When Sr₃Mg₃Pt₅TiO₁₈ (C2, #5) is calculated with r2SCAN meta-GGA, the ρ_calc is 6.53 g cm⁻³, the formation energy ΔEcp relative to the most competing phases is 17 meV per atom and the cohesive energy is 5.08 eV/atom.
We ran r2SCAN meta-GGA on Rb₂LiInF₆ (Fm-3m, #225) and found that its static dielectric constant ε0 is 7.
When NbNi₆Ga (P4/mmm, #123) is calculated with r2SCAN meta-GGA, the orbital-resolved DOS at EF for Nb 4d (eV⁻¹ per Nb atom) is 0.17, the orbital-resolved DOS at EF for Ni 3d (eV⁻¹ per Ni atom) is 0.14, the orbital-resolved DOS at EF for Ga 4s (eV⁻¹ per Ga atom) is 0.017 and the orbital-resolved DOS at EF for Ga 4p (eV⁻¹ per Ga atom) is 0.21.
When BaSrMg₂ (P4/mmm, #123) is calculated with AM05, the mean density of states in a window of roughly ±0.4 eV centred on EF is 0.921 states/eV per atom and the energy relative to the composition-weighted average of BaMg and SrMg in their Pmma forms is 5.456 meV per atom.
When La₂PtZn₃Al₄ (P-4m2, #115) is calculated with r2SCAN meta-GGA, the intensity reflection coefficient at 450 nm is 53 %, the intensity reflection coefficient at 550 nm is 56 %, the intensity reflection coefficient at 633 nm is 57 % and the intensity reflection coefficient at 650 nm is 56 %.
We ran HSE06 hybrid DFT on UPd₂Si₂ (I4/mmm, #139) (+1.2% biaxial strain in the (001) plane) (remark: doubtful: the result may have an error that comes from the set-up or the analysis) and found that its highest spin magnetic moment among all atomic sites is 2.443 μB. Experimentally, UPd2Si2 (I4/mmm) has an ordered moment of 2.2 μB (for U, give or take 0.1, at 5 K, by neutron diffraction, on a single crystal).
When the point defect Nd_Cd in monteponite (CdO) (in the growth that favours it most) is calculated with r²SCAN with HSE06 band edges (remark: further charges may be stable; Its formation energy is below zero at every Fermi level, so either the crystal takes up this defect in bulk, or a competing phase that would limit it isn't listed), the energy of formation for net charge +1 with the electron chemical potential at the VBM is -1.75 eV.
When Ta substituting for Hf (next to 2 S, 1 Se and 3 Te) in Hf3S2SeTe3 (Cm) (1 in 9) is calculated with PET-OMAD-S (machine-learned potential) (remark: doubtful: it includes the strain energy of another functional's geometry), the substitutional energy is 1.8 eV.
We ran r²SCAN + spin-orbit coupling on electrons as charge carriers in SnSe₂ (R-3m, #166) (remark: The undoped crystal's own electrons and holes change the coefficient by 10 μV/K or more up to 10¹⁸ per cm³ at 600 K and up to 10¹⁹ at 900 K, and the second set's often at heavier doping and lower temperature too. Those values hang on the gap, and on giving electrons and holes the same relaxation time. r2SCAN usually makes a gap too narrow. HSE06 gives these bands a gap of 0.95 eV) and found that its Seebeck coefficient at 300 K and a carrier concentration of 1e+18 cm⁻³ is -463 uV/K, its Seebeck coefficient at 300 K and a carrier concentration of 1e+19 cm⁻³ is -269 uV/K, its Seebeck coefficient at 300 K and a carrier concentration of 1e+20 cm⁻³ is -102 uV/K and its Seebeck coefficient at 300 K and a carrier concentration of 1e+21 cm⁻³ is -25 uV/K.
When Sc₄Ir₇Ga₆ (Im-3m, #229) is calculated with r2SCAN meta-GGA, the average Bader volume per Sc atom is 10.3 Å3, the average Bader volume per Ir atom is 20.9 Å3 and the average Bader volume per Ga atom is 13.9 Å3.
When PbP7 (P21/c) is calculated with r²SCAN + spin-orbit coupling (remark: The undoped crystal's own electrons and holes change the coefficient by 10 μV/K or more up to 10¹⁸ per cm³ at 900 K, and the second set's often at heavier doping and lower temperature too. Those values hang on the gap, and on giving electrons and holes the same relaxation time. r2SCAN usually makes a gap too narrow. HSE06 gives these bands a gap of 1.21 eV), the intrinsic thermopower at 600 K with a scattering rate proportional to the density of states is 601 uV/K and the intrinsic thermopower at 900 K with a scattering rate proportional to the density of states is 453 uV/K.
When amorphous Zr-Ti-Hf-Y-O (cation ratio Zr:Ti:Hf:Y = 47:31:11:11) is calculated with r²SCAN+rVV10 (remark: a learned potential made the glass; this method failed its lab check; its conductivities tend to be low), the AF thermal conductivity at 100 K is 0.458 W/m·K, the AF thermal conductivity at 150 K is 0.660 W/m·K, the AF thermal conductivity at 200 K is 0.807 W/m·K, the AF thermal conductivity at 250 K is 0.912 W/m·K, the AF thermal conductivity at 400 K is 1.08 W/m·K and the AF thermal conductivity at 500 K is 1.13 W/m·K.
We ran PET-OMat-S (machine-learned potential) on T′-La2CuO4 (I4/mmm) (remark: without LO-TO splitting) and found that its top zone-centre optical mode is 474 cm^-1. In the lab, La2CuO4 (Cmce) shows a highest zone-centre phonon of 684 cm⁻¹ (10 K, infrared reflectance with Kramers-Kronig analysis).
When La₂PdCuO₆ (R-3, #148) (+1% biaxial strain in the (0001) plane) is calculated with mBEEF, the calculated band gap is 0.0 eV.
We ran HSE06 hybrid DFT on PbSe₂ (Pa-3, #205) and found that its calculated direct gap Eg^dir is 1.22 eV, its calculated band-gap energy (incl. SOC) is 0.32 eV and its calculated lowest direct bandgap including spin-orbit interaction is 0.32 eV.
When C7H9ClO3 (P21) is calculated with r²SCAN+rVV10 shifted to the HSE06 gap, the refractive index in the long-wavelength limit is 1.67, the high-frequency dielectric constant is 2.80, the real refractive index (589 nm) is 1.71, the static electronic birefringence is 0.126, the 589 nm birefringence is 0.145 and the Abbe number (νd) is 28.